Simulation summary

With HSE12s, we obtain for InRu2Ta (Fm-3m) (remark: doubtful) a computed smallest direct gap of 0.618 eV.
Calculations on GeSbSe3 (R-3) with BEEF-vdW yield a computed smallest direct gap of 0.499 eV.
Calculations on AuBr2ClNa4 (P2/m) with PBEsol yield a computed smallest direct gap of 2.416 eV.
With HSE06, we obtain for wolframite-type scandium orthoniobate (under biaxial strain of +3% in the (001) plane) a computed smallest direct gap of 5.130 eV. When ScNbO4 (P2/c) is measured, the optical gap is 4.8 eV (from a fit with excitons, not a Tauc plot, at room temperature, by diffuse reflectance, on a powder).
With HSE06, we obtain for B4P3Sb (Amm2) a computed smallest direct gap of 1.243 eV.
With HSE06@PBE, we obtain for CdPbSTe(11-20) surface (R3m) (8.4 Å thin film) a computed smallest direct gap of 2.232 eV.
Calculations on Heusler Fe2SnTi (Fm-3m) (+1.8% [001]/[110] shear strain) with HSE06 yield a computed smallest direct gap of 1.558 eV, an energy relative to the unstrained cell of 2.035 meV/atom and a shear stress of 2.734 GPa.
With RS-DDH, we obtain for Al2Ga3N6Sc (C222) a computed smallest direct gap of 4.417 eV.
Calculations on AgCuMgSnTe4 (I-4) (+2% uniaxial strain along [001], other dimensions held) with evGW0@r²SCAN yield a computed smallest direct gap of 0.581 eV.
Calculations on Cd2OS (P3m1) with HSE06 yield a computed smallest direct gap of 0.586 eV.
Calculations on HNSr(110) surface (I4mm) (7.9 Å thin film) with HISS (remark: doubtful: the cell's symmetry or starting geometry may have kept it from a lower structure) yield a computed smallest direct gap of 2.059 eV.
With vdW-DF-cx, we obtain for chalcopyrite CGSe (I-42d) (under an applied pressure of 4 GPa) a computed smallest direct gap of 0.567 eV. As measured, CuGaSe2 (chalcopyrite, I-42d) at ambient pressure has a band gap of 1.63 eV (298 K).